DFT results

DFT-r2SCAN predicts that the (22-1) surface of iron tungstate (FeWO<sub>4</sub>) (space group P2/c) has an E<sub>surf</sub> of 0.63 J m⁻².

DFT-HSE06 gives NaLiGa<sub>2</sub>Te<sub>4</sub> (space group I-4) (remark: without LO-TO splitting) a highest phonon wavenumber at q = 0 (without LO–TO splitting) of 250 cm⁻¹.

DD-r²SCANH with spin-orbit coupling predicts that NaSbTe<sub>2</sub> (space group R-3m) has a computed electronic band gap of 1.02 eV. Measurements on NaSbTe2 (alloy, Fm-3m) find a band gap of 0.47 eV.

r²SCAN+rVV10 with HSE06 band edges gives F substituting for S (F<sub>S</sub>) in orthorhombic germanium monosulfide a (+/-) level relative to the valence band maximum of 1.05 eV and a (+/-) level's depth below the conduction band minimum of 0.64 eV.